DFT results

formula, symmetry, case, theory, remark, result, experiment
Rb3Sc2TiTe6, C2/m, -, r2SCAN+rVV10, -, mean Bader charge (Rb) 0.76 e; mean Bader charge (Sc) 1.71 e; mean Bader charge (Ti) 1.49 e; mean Bader charge (Te) -1.20 e, -
C6H4N6O8Pb3, C2/c, -, r2SCAN+rVV10 shifted to the HSE06 gap, -, onset of direct absorption at 1 per μm 4.84 eV; calculated onset above band gap 0.16 eV; onset of direct absorption at 10 per μm 5.17 eV; direct absorption at 589 nm 0.00 per μm; efficiency of an ideal solar cell 0.5 μm thick by direct absorption 0.0 %, -
InSn3Te4, P4/mmm, 119Sn Mössbauer spectrum, r2SCAN+rVV10, -, mean isomer shift against CaSnO3 or SnO2 3.45 mm/s, -
Na2Cu2Si4O11·2H2O, "P-1, no. 2", -, r2SCAN+U, -, Curie Weiss temperature -33 K, -
PdSnGe, "F-43m, no. 216", -, HSE06, -, calculated band gap 0.0 eV, -
YZr2Pd9, "P4/mmm, no. 123", "neutral Pd monovacancy (site 2 of 4), 24-atom supercell", HISS, -, density of states within about 0.4 eV of the Fermi level 0.108 states/eV per atom, -
ZrTiSe3Te, Cm, at 3 GPa, HSE06, -, density of states within about 0.2 eV of the Fermi level 0.080 states/eV per atom, -
Li2MgBr4, "Cmmm, no. 65", antisite Li on the Mg sublattice, r2SCAN with HSE06 band edges, further charges may be stable, unpaired electrons (charge 0) 1; unpaired electrons (charge -1) 0.00, -
Na7Co2O6, "Cc, no. 9", -, r2SCAN+U, -, bulk modulus 50 GPa, -
CdZnTeSe, "I212121, no. 24", -, r2SCAN + SOC, -, r2SCAN gap with the coupling 0.99 eV, -
Au2Cu3, "R-3m, no. 166", -, EAM (force field), -, volume 14 Å³ per atom, -
monolayer SnSe/Au (111), -, -, r2SCAN+rVV10, -, unrelaxed work of separation 0.880 J/m²; spacing 2.74 Å; work function of the contact 5.32 eV; change of vacuum level on adding the sheet -0.834 eV, -
C4H3N3O4, P21/c, -, HSE06, -, calculated band gap 3.8 eV, -
RaSrCu2O4, "P4/mmm, no. 123", -, r²SCAN, -, volume 15 Å³ per atom, -
Rh2PdInB, "P4/mmm, no. 123", -, r²SCAN, -, quadrupole coupling size (B) 0.439 MHz; highest NQR line (B) 0.219 MHz, -
Hf2TiTe6, "P-3m1, no. 164", "neutral Te monovacancy (site 1 of 3), 36-atom supercell", r2SCAN+D3(BJ), -, mean outward shift of the defect site's first shell of neighbours -0.007 Å; largest shift of a host atom 0.043 Å, -
LaTc2Si2, "Imma, no. 74", -, r²SCAN, -, density 7.08 g/cm³; energy above competing phases 2 meV/atom; cohesive energy 5.80 eV/atom; states at Fermi level 0.40 per eV per atom, -
MnNiPtAl, "I-4m2, no. 119", -, r2SCAN + SOC, -, spin magnetisation 1.00 T, -
MgMnC2O6, "R-3, no. 148", "neutral C monovacancy, 40-atom supercell", r²SCAN, -, mean outward shift of the defect site's first shell of neighbours 0.339 Å; largest shift of a host atom 0.454 Å, -
Ti5TaRu4, "P4/mmm, no. 123", -, r²SCAN, -, volume 15 Å³ per atom, -
BaSr3Ti4O12, "P4/mmm, no. 123", n-type carriers, HSE06 + SOC, -, Seebeck coefficient at 900 K (doping 1e+18 per cm³) -745 μV/K; Seebeck coefficient at 900 K (doping 1e+19 per cm³) -547 μV/K; Seebeck coefficient at 900 K (doping 1e+20 per cm³) -350 μV/K; Seebeck coefficient at 900 K (doping 1e+21 per cm³) -164 μV/K, -
Al7BN8, Cm, interstitial C, r2SCAN with HSE06 band edges, -, zero phonon line (hole capture at charge 0) 2.59 eV; mean phonon energy (hole capture at charge 0) 100 meV; classical barrier to nonradiative capture (hole capture at charge 0) 0.51 eV; emission peak if radiative (hole capture at charge 0) 1.49 eV, -
BeGeN2, "Pna21, no. 33", -, HSE06, -, calculated least direct gap 5.00 eV; calculated band gap with spin-orbit coupling 5.00 eV, "BeGeN2 (Pmc21): band gap = 4.9 eV (powder, diffuse reflectance)"
Ba3Si2P4, "C2/c, no. 15", -, r2SCAN + SOC, "The undoped crystal's own electrons and holes change the coefficient by 10 μV/K or more up to 10¹⁹ per cm³ at 900 K, and the second set's often at heavier doping and lower temperature too. Those values, of which some even have their sign reversed, hang on the gap, and on giving electrons and holes the same relaxation time. r2SCAN usually makes a gap too narrow. HSE06 gives these bands a gap of 1.24 eV", undoped Seebeck coefficient (600 K) -476 μV/K; undoped Seebeck coefficient (900 K) -375 μV/K, -